K6WP4 (space group P63mc)
functional: HSE
calculated least direct gap: 1.71 eV
calculated band gap with spin-orbit coupling: 1.62 eV
calculated least direct gap with spin-orbit coupling: 1.70 eV

LiCrS2 (space group C2/m), at 1.5 GPa
functional: GGA-PBEsol
volume: 14.7 Å³/atom
experiment: LiCrS2 (P-3m1) at ambient pressure: volume 15.57 Å³/atom (diffraction)

orthorhombic Co5Ga3 (space group Cmmm)
functional: r²SCAN
mean Bader basin volume (Co): 11.6 Å³
mean Bader basin volume (Ga): 11.5 Å³

tetragonal Mg5Ag4Ga (space group P4/mmm)
functional: r²SCAN
remark: metallic, and in good metals electrons carry most of the heat
bulk over shear modulus: 2.62
longitudinal sound speed: 4.21 km/s
transverse sound speed: 2.12 km/s
mean sound speed: 2.37 km/s
Debye temperature: 269 K
minimum lattice thermal conductivity: 0.68 W/(m K)

Rb3AuGe4 (space group Pmmn), on the lattice of Cs3AuGe4
functional: r²SCAN
remark: doubtful
mean electron mass: 0.38 m_e

trigonal Rb3NaMn2O8 (space group P-3m1)
functional: r2SCAN+U
volume: 16.9 Å³/atom

tetragonal V3Cr5 (space group P4/mmm)
functional: GGA-PBEsol
remark: without LO-TO splitting
top optical phonon: 350 cm-1

monoclinic Ba(SCN)Cl (space group P2_1/m)
functional: r²SCAN
rms displacement at 298 K (Ba, a): 0.117 Å
rms displacement at 298 K (Ba, b): 0.114 Å
rms displacement at 298 K (Ba, c): 0.134 Å
rms displacement at 298 K (C, a): 0.117 Å
rms displacement at 298 K (C, b): 0.131 Å
rms displacement at 298 K (C, c): 0.140 Å